Computed values

r2SCAN predicts that monoclinic Ca4Sr3Ba4 in C2/m has a volume of 54 Å³ per atom.
r2SCAN predicts that monoclinic Mo6WTa2 in C2/m has a volume of 16 Å³ per atom.
r2SCAN gives La3Mg4 in I4/mmm a volume of 29 Å³ per atom.
Experiment gives unstrained AlCuCOCl4 (P-1) a volume of 24.41 Å³/atom (298 K, diffraction). r2SCAN+D4 gives triclinic AlCuCOCl4 in P-1 (-0.5% uniaxial strain along [100]) a volume of 23 Å³ per atom.